Formation energy: calculated and measured

SiAs2 (Pbam). Calculations give -0.083 eV/atom with HSE06+D3. In the lab it is -11.1 kJ/mol, or -0.03835 eV/atom (formation enthalpy, 298 K, direct synthesis drop calorimetry).

KAlSi3O8 (P-1). Calculations give -2.861 eV/atom with DFT-PBEsol, -3.115 eV/atom with r²SCAN0, -2.936 eV/atom with DFT-HSE06 and -3.047 eV/atom with DFT-r2SCAN. In the lab it is -946.3 kcal/mol, or -3.157 eV/atom (formation enthalpy, microcline, 298 K), -3971 kJ/mol, or -3.1662 eV/atom (formation enthalpy, maximum microcline, 298 K) and -3968.1 kJ/mol, or -3.1636 eV/atom (formation enthalpy, microcline, 298 K).

1T-SnSe2 (P-3m1). Calculations give -0.342 eV/atom with DFT-PBE, -0.339 eV/atom with DFT (LDA), -0.393 eV/atom with DFT-HSE06, -0.343 eV/atom with DFT-PBEsol, -0.426 eV/atom with DFT-r2SCAN, -0.42 eV/atom with PET-OMATPES (a learned potential that was trained on r²SCAN), at its own relaxed structure and not DFT's, -0.36 eV/atom with MACE-MPA-0 (a learned potential that was trained on PBE), at its own relaxed structure and not DFT's and -0.369 eV/atom with PBEsol+D3. In the lab it is -124.7 kJ/mol, or -0.4308 eV/atom (formation enthalpy, 298 K).

B2 HfOs. Calculations give -0.771 eV/atom with r²SCAN+rVV10, -0.72 eV/atom with the RPA on formation and cohesion (on r²SCAN's orbitals), -0.774 eV/atom with DFT-r2SCAN, -0.708 eV/atom with MACE-MPA-0 (machine-learned potential), -0.658 eV/atom with DFT-PBE, -0.818 eV/atom with SCAN, -0.703 eV/atom with DFT-PBEsol and -0.704 eV/atom with revTPSS. In the lab it is -93.4 kJ/mol, or -0.484 eV/atom (formation enthalpy).

spinel Co3O4. Calculations give -1.115 eV/atom with DFT-PBEsol, -1.369 eV/atom with DFT (LDA), -1.459 eV/atom with DFT-HSE06, -1.399 eV/atom with r²SCAN+D4, -1.365 eV/atom with DFT-r2SCAN, -1.018 eV/atom with DFT-PBE, -0.875 eV/atom with RPBE and -1.474 eV/atom with PBE0. In the lab it is -892 kJ/mol, or -1.32 eV/atom (formation enthalpy, 298 K, thermochemical tables).

1T-TiS2. Calculations give -1.351 eV/atom with DFT-PBEsol, -1.479 eV/atom with DFT (LDA), -1.495 eV/atom with HSEsol, -1.56 eV/atom with HSE06+D3(BJ), -1.46 eV/atom with DFT-HSE06, -1.519 eV/atom with r²SCAN+D4, -1.305 eV/atom with DFT-PBE and -1.502 eV/atom with DFT-r2SCAN. Experiment gives -407.1 kJ/mol, or -1.406 eV/atom (formation enthalpy, hexagonal, 298 K), -407.1 kJ/mol, or -1.4064 eV/atom (formation enthalpy, 298 K) and -426.9 kJ/mol, or -1.475 eV/atom (formation enthalpy, powder, combustion calorimetry).

USi3 (Pm-3m). Calculations give -0.252 eV/atom with r²SCAN-L, -0.424 eV/atom with DFT-HSE06, -0.433 eV/atom with PBE0, -0.285 eV/atom with PET-OMATPES (a learned potential that was trained on r²SCAN), at its own relaxed structure and not DFT's, -0.307 eV/atom with DFT-r2SCAN, -0.067 eV/atom with vdW-DF2, -0.216 eV/atom with LAK and -0.292 eV/atom with rVV10. Experiment gives -130.6 kJ/mol, or -0.3384 eV/atom (formation enthalpy, 298 K), -31.2 kcal/mol, or -0.338 eV/atom (formation enthalpy, 298 K) and -128.9 kJ/mol, or -0.3339 eV/atom (formation enthalpy, tellurium reaction calorimetry).

calcite-type FeCO3. Calculations give -1.301 eV/atom with vdW-DF3-opt2, -1.572 eV/atom with PBE0, -1.214 eV/atom with DFT-PBEsol, -1.565 eV/atom with DFT-HSE06, -1.716 eV/atom with PBE+U, -1.17 eV/atom with DFT-PBE, -1.436 eV/atom with DFT-r2SCAN and -1.365 eV/atom with DFT (LDA). In the lab it is -740.6 kJ/mol, or -1.535 eV/atom (formation enthalpy, 298 K), -750.7 kJ/mol, or -1.556 eV/atom (formation enthalpy, calcite structure, powder, 298 K, transposed temperature drop calorimetry with thermodynamic cycle) and -740.57 kJ/mol, or -1.5351 eV/atom (formation enthalpy, siderite, 298 K).

sulfamide (O2N2H4S) (Fdd2). Calculations give -0.511 eV/atom with DFT-PBE. Measurements give -129.3 kcal/mol, or -0.623 eV/atom (formation enthalpy, 298 K).

cementite-type Pd3Si. Calculations give -0.654 eV/atom with DFT (LDA), -0.592 eV/atom with optB86b-vdW, -0.599 eV/atom with PET-OMat (a learned potential that was trained on PBE), at its own relaxed structure and not DFT's, -0.608 eV/atom with DFT-r2SCAN, -0.766 eV/atom with PBE0, -0.651 eV/atom with DFT-PBEsol, -0.595 eV/atom with PET-OMATPES (a learned potential that was trained on r²SCAN), at its own relaxed structure and not DFT's and -0.607 eV/atom with DFT-PBE. Experiment gives -253 kJ/mol, or -0.655 eV/atom (formation enthalpy, 298 K).

Ca(H2PO4)2·H2O (P-1). Calculations give -1.944 eV/atom with r²SCAN+rVV10 and -1.909 eV/atom with HSE06+D3. In the lab it is -3409.7 kJ/mol for Ca(H2PO4)2(H2O), or -1.9633 eV/atom (formation enthalpy, single crystal, 298 K).

cubic diamond (C). Calculations give 0.063 eV/atom with DFT-HSE06, 0.113 eV/atom with DFT-r2SCAN, 0.096 eV/atom with r²SCAN+D3 and 0.072 eV/atom with r²SCAN+rVV10. Experiment gives 1.9 kJ/mol, or 0.0197 eV/atom (formation enthalpy, diamond, from graphite) and 1.895 kJ/mol, or 0.01964 eV/atom (formation enthalpy, diamond, 298 K, relative to graphite).

CuF2·2H2O (C2/m). Calculations give -1.375 eV/atom with r²SCAN+U+rVV10 and -1.355 eV/atom with r²SCAN+rVV10. Experiment gives -274.5 kcal/mol for CuF2(H2O)2, or -1.323 eV/atom (formation enthalpy, 298 K).

A-Nd2O3. Calculations give -3.632 eV/atom with DFT-r2SCAN, -3.414 eV/atom with DFT-PBEsol, -3.689 eV/atom with r²SCAN0, -3.672 eV/atom with r²SCAN+rVV10, -3.372 eV/atom with SevenNet-0 (machine-learned potential) and -3.435 eV/atom with DFT-HSE06. Measurements give -432.1 kcal/mol, or -3.748 eV/atom (formation enthalpy, hexagonal, 298 K), -435 kcal/mol, or -3.77 eV/atom (formation enthalpy, 298 K) and -1807 kJ/mol, or -3.745 eV/atom (formation enthalpy, powder, 298.15 K, assessed combustion and solution calorimetry).

K2HfCl6 (Fm-3m). Calculations give -2.128 eV/atom with HSEsol, -2.014 eV/atom with DFT-PBE, -2.315 eV/atom with r²SCAN+rVV10 and -2.255 eV/atom with DFT-r2SCAN. Experiment gives -1957 kJ/mol, or -2.254 eV/atom (formation enthalpy, 298 K).

Tl5Te2Cl (I4/mcm). Calculations give -0.562 eV/atom with DFT-r2SCAN and -0.552 eV/atom with r²SCAN+rVV10. Measurements give -377.1 kJ/mol, or -0.4885 eV/atom (formation enthalpy, 298 K, EMF).